Calculated properties

r2SCAN with HSE06 band edges run on Nb9O21(PO4) (space group I-4, #82), point defect C_{O}, 8g site at (0.05, 0.12, -0.0) (remark: By its imaginary polar vibration the perfect crystal would distort at 0 K, and these numbers are for the undistorted form) finished: ZPL energy for hole capture by the +2 charge state = 2.55 eV, relaxation energy for hole capture in charge state +2 = 1.12 eV, PL band maximum ħω_max for radiative capture of a VBM hole in charge state +2 = 1.43 eV, PL FWHM (300 K, hole capture, initial charge +2) = 0.76 eV
r2SCAN meta-GGA run on Mn4AuS8 (space group F-43m, #216) finished: C11 = 88.2 GPa, C12 = 54.8 GPa, C44 = 34.0 GPa
r2SCAN+rVV10 run on BaSrZnS3 (space group Pnma, #62) finished: ⟨V_Bader⟩(Ba) = 25.6 Å3, ⟨V_Bader⟩(Sr) = 19.2 Å3, ⟨V_Bader⟩(Zn) = 13.1 Å3, ⟨V_Bader⟩(S) = 30.8 Å3
r2SCAN with HSE06 band edges run on chalcopyrite AgGaS2 (space group I-42d, #122), point defect Vac_{Ga} (remark: further charges may be stable) finished: double donor level (+2/+1) above Ev = 0.13 eV, double donor level (+2/+1) below Ec = 2.12 eV, donor level (+1/0) above Ev = 0.70 eV, donor level (+1/0) below Ec = 1.55 eV, triple acceptor level (-2/-3) above Ev = 1.64 eV, triple acceptor level (-2/-3) below Ec = 0.61 eV
r2SCAN meta-GGA run on Y10Ga3Sb3 (space group P-62m, #189), Mössbauer hyperfine parameters of 121Sb finished: Sb Mössbauer shift δ (w.r.t. InSb) = 1.59 mm/s, quadrupolar coupling constant at the Sb nucleus = -4.39 mm/s, principal EFG component Vzz at the Sb site = 10.0 ×10²¹ V/m², EFG asymmetry parameter η at the Sb site = 0.39
r2SCAN meta-GGA run on Cd2As3I (space group C2/c, #15) finished: atomic volume = 27.2 Å3/atom [expt.: volume 26.35 Å³/atom (diffraction)]
r2SCAN meta-GGA run on CdSb-type ZnAs finished: lowest zone-center optical phonon frequency (negative if imaginary) = 57.72 1/cm, average lattice thermal conductivity at 300 K = 3.422 W/m-K, κl,avg (300 K, no isotope scattering) = 3.439 W/m-K [expt.: thermal conductivity 2 W/(m K) (295 K, total conductivity measured at 2-400 K)]
r2SCAN meta-GGA run on RhNbO4 (space group P2/c, #13) finished: rms displacement of O along the a axis at 298 K = 0.074 Å, root mean square displacement (RMSD) of O along the crystallographic b axis at 298 K = 0.074 Å, root-mean-square displacement of oxygen along the c axis at 298 K = 0.070 Å